Computed values

With Eliashberg theory (on r2SCAN's linear response, with PBEsol's spin-orbit correction), we obtain for rocksalt InTe a linear specific heat coefficient γ$_{el}$ (r2SCAN, incl. any SOC correction) of 3.77 mJ/(mol K²), an anisotropic Eliashberg Tc with the r2SCAN functional (incl. SOC correction, if any) of 3.6 K, a λ of 0.81, an isotropic Eliashberg T$_{c}$ (r2SCAN, SOC-corrected where applicable) of 3.5 K, a r2SCAN pairing gap variation over the Fermi surface, with spin-orbit correction if any of 26 % and a clean-limit λ$_{L}$ (r2SCAN, SOC-corrected where applicable) of 40 nm. Measurements on it find an electron–phonon coupling constant of 0.63 (cubic rocksalt, by McMillan's formula, specific heat with McMillan formula).

With r2SCAN, we obtain for Co1 Ge1 Ni1 Si1 [Pm] ((001)-plane biaxial strain: -0.5%) a near-Fermi-level density of states (DOS, window half-width ≈ 0.2 eV) of 0.318 states/eV per atom, a strain energy of 0.662 meV per atom and an average in-plane stress (tensile positive) of -1.590 GPa.

With HSE06, we obtain for the (100) surface of potassium vanadium oxide K$_{3}$VO$_{4}$ [I$\bar{4}$2m] (thickness t = 11.1 Å) a theoretical minimum vertical band gap of 4.314 eV.

With r2SCAN + spin-orbit coupling, we obtain for Yb3PbO [Pm-3m] (remark: The undoped crystal's own electrons and holes change the coefficient by 10 μV/K or more up to 10²¹ per cm³ at 300 K, up to 10²¹ at 600 K and up to 10²¹ at 900 K, and the second set's often at heavier doping and lower temperature too. Those values, of which some even have their sign reversed, hang on the overlap, and on giving electrons and holes the same relaxation time. r2SCAN can close a real gap; The holes are so heavy that they may hop rather than move in bands, which the calculation assumes) a Seebeck coefficient at zero doping and 300 K with 1/τ(E) ∝ DOS(E) of -86 μV/K, a Seebeck coefficient at zero doping and 600 K with 1/τ(E) ∝ DOS(E) of -63 μV/K and a Seebeck coefficient at zero doping and 900 K with 1/τ(E) ∝ DOS(E) of -56 μV/K.

Calculations on a dilute Si solute in TiFeP [Pnma] with r2SCAN (remark: it replaces P) yield a heat of solution ΔH$_{sol}$ at the solubility limit of -0.07 eV and a volume difference relative to the pure host of 2.4 Å³ per solute atom.

With r2SCAN shifted to the HSE06 gap, we obtain for the cesium barium plutonium oxide Cs$_{2}$BaPuO$_{6}$ [Fm$\bar{3}$m] a static refractive index n(0) of 2.01, an optical permittivity ε$_{opt}$ of 4.05, a 589 nm refractive index of 2.10, an E$_{onset}$ (direct absorption, α = 1/μm) of 2.85 eV, a theoretical absorption onset energy minus bandgap of 0.44 eV and an E$_{onset}$ (direct absorption, α = 10/μm) of 3.73 eV.

Calculations on ordered ScSb$_{0.75}$As$_{0.25}$ [Cmmm] with r2SCAN yield a volume-normalized absorption cross section of a small nanosphere in water (400–700 nm) of 12 μm²/μm³ and a volume-normalized absorption cross section of a small nanosphere in water (700–1350 nm) of 4.6 μm²/μm³.

Calculations on Nb6WMo5 [Immm] with r2SCAN yield a mean atoms-in-molecules (AIM) charge on Nb of 0.59 e, a mean atoms-in-molecules (AIM) charge on W of -0.84 e and a mean atoms-in-molecules (AIM) charge on Mo of -0.54 e.

Calculations on Ba3AgNbS6 [R-3c] with r2SCAN+rVV10 yield a bulk modulus of 54 GPa.

Calculations on the ScGe (111)/Ru (0001) interface with r2SCAN+rVV10 yield an interfacial work of separation of 3.57 J m⁻², a shortest nearest-neighbor distance across the interface of 2.39 Å and a Φ(ScGe) − Φ(Ru) of -0.982 eV.

Calculations on the Ta–Si complex ($\mathrm{Ta_{Hf}}$–$\mathrm{Si_{Hf}}$) in ordered Hf$_{0.5}$Zr$_{0.5}$O$_{2}$ [Pc] (ordered alloy) with r2SCAN (remark: some electrons of Si_Hf–Ta_Hf(-2) may be the host's own) yield a metastable (2−/3−) level relative to the valence band maximum of 4.49 eV.

Calculations on RbAgO (100) deposited on MgAl$_{2}$O$_{4}$ (111) with r2SCAN+rVV10 with HSE06 band edges yield an E$_{v}$(RbAgO) - E$_{v}$(MgAl$_{2}$O$_{4}$) of 1.40 eV and an E$_{c}$(RbAgO) - E$_{c}$(MgAl$_{2}$O$_{4}$) of -2.98 eV.

Calculations on Sb3 Si1 Zr5 [P6$_{3}$/mcm] with r2SCAN yield an electron-phonon resistivity at 300 K of 56.0 uOhm cm.

Calculations on a P-for-N substitution ($\mathrm{P_{N}}$) in calcium palladium nitride Ca$_{4}$PdN$_{2}$ [Cmcm] with r2SCAN with HSE06 band edges yield a number of unpaired spins in charge state +1 of 1 and a number of unpaired spins in charge state 0 of 0.00.

Calculations on the (0001) surface of zirconium niobium carbide ZrNb$_{2}$C$_{2}$ [R$\bar{3}$m] with the study of adsorption in HSE06 (starting from r2SCAN's structures) yield an E$_{ads}$(O) from HSE06 of -2.282 eV.

Calculations on intermetallic Rh$_{2}$Pt$_{3}$Sn [Fddd] with r2SCAN yield a Rh 4d PDOS per atom integrated over occupied states of 8.3, an occupied Rh 4d band centre relative to E$_{F}$ of -2.48 eV, a Pt 5d PDOS per atom integrated over occupied states of 9.0, an occupied Pt 5d band centre relative to E$_{F}$ of -3.60 eV, a Sn 5s PDOS per atom integrated over occupied states of 1.3 and an occupied Sn 5s band centre relative to E$_{F}$ of -8.83 eV.